DFT results

Rb2Lu3AuO6 (#166) | HSE06 hybrid DFT | calculated direct band gap 3.60 eV | density ρ 8.46 g/cm³
ordered Zr0.5Ti0.5O2 (#29) | HSE06 hybrid DFT | calculated direct band gap 4.64 eV [experiment: Zr0.5Ti0.5O2 (alloy, Pbcn): band gap = 3.65 eV (diffuse reflectance at room temperature)]
Tl4HgSe3 (#72) | HSE06 hybrid DFT | calculated direct band gap 0.79 eV
K3Mn2Cl7 (#139) | r²SCAN+U+rVV10 | calculated direct band gap 4.75 eV